Calculated properties

crystal & symmetry & case & experiment & method & result \\
\hline
ZrRuN & P4/nmm & - & - & SevenNet-l3i5 (machine-learned potential) & softest optical mode frequency at q = 0 (negative if unstable) -143.2 cm⁻¹ \\
BaSc$_{2}$ZrO$_{6}$ (barium scandium zirconium oxide) & P4/mmm, #123 & lattice parameters set to BaAl$_{2}$ZrO$_{6}$ values & - & r2SCAN meta-GGA & m$_{e}$* 0.61 mₑ \\
zinc-blende GaAs & F$\bar{4}$3m, #216 & biaxially strained by +4.5% in the (001) plane, cell otherwise fixed & - & CHGNet 0.3.0+D3(BJ) (machine-learned potential) & total energy per atom referenced to zero strain 24.16 meV/atom; avg. in-plane stress (+ = tension) 3.102 GPa \\
V$_{2}$O$_{5}$ (vanadium oxide) & P4/nmm, #129 & - & V2O5 (Pmmn): volume 12.65 Å³/atom (diffraction) & r2SCAN+rVV10 & atomic volume 12.5 A^3/atom \\
KIn(SeO$_{4}$)$_{2}$ & R$\bar{3}$, #148 & - & - & r2SCAN meta-GGA & maximum phonon frequency ω$_{max}$ at the Gamma point (no NAC) 972 cm⁻¹; position of the strongest Raman peak between 120 and 400 cm⁻¹ 302 cm⁻¹; scattering efficiency S of the strongest band at Raman shifts from 120 to 400 cm⁻¹ 98.6 10⁻⁹ per cm and steradian; total Raman efficiency S$_{tot}$ in the 120–400 cm⁻¹ window without LO lines 197.1 10⁻⁹ per cm and steradian; area of the dominant Raman band in the 120–400 cm⁻¹ window normalised to the whole-spectrum area 17 % \\
CuTe (copper telluride) & P6$_{3}$mc, #186 & - & - & DFT (PBE) & DOS within ~0.4 eV of E$_{F}$ 0.678 states/eV per atom \\
ThReO4(PO4) & I-4m2 & - & - & r2SCAN meta-GGA & volumetric mass density 5.36 g cm⁻³; energy relative to competing phases 53 meV/atom; crystal binding energy relative to isolated atoms 6.16 eV atom⁻¹ \\
Y4As2S3 & P-6m2 & - & - & r2SCAN meta-GGA & atomic volume 25.6 A^3/atom \\
BaNi$_{12}$B$_{6}$ (barium nickel boride) & R$\bar{3}$m, #166 & - & - & DFT (PBE) & volumetric mass density 7.44 g cm⁻³; energy relative to competing phases -26 meV/atom; crystal binding energy relative to isolated atoms 5.40 eV atom⁻¹; N(E$_{F}$) 0.51 per eV per atom \\
SnZnO$_{2}$ (tin zinc oxide) & R3m, #160 & - & - & DFT (PBEsol) & m$_{e}$* 0.42 mₑ \\
YZrN$_{2}$ (yttrium zirconium nitride) & I4$_{1}$/amd, #141 & - & - & linear response in PBEsol & total EPC strength 0.54 \\
NiCoMn$_{2}$O$_{6}$ (nickel cobalt manganese oxide) & R3, #146 & start: r²SCAN & - & G0W0 from r2SCAN & r2SCAN+G0W0 band gap 1.57 eV; minimum direct quasiparticle gap within a single spin channel (G_0W_0, r²SCAN starting point) 1.59 eV; CBM exchange splitting ΔE$_{ex}$ (G₀W₀/r²SCAN) 0.21 eV; spin splitting ΔE$_{VBM}$ (G₀W₀/r²SCAN) 0.94 eV \\